DFT results

tetragonal CeC2 (I4/mmm) / PBE+D3 / spin moment of Ce 0.00 μB [expt.: ordered moment 1.74 μB (for Ce, 5 K, neutron powder diffraction)]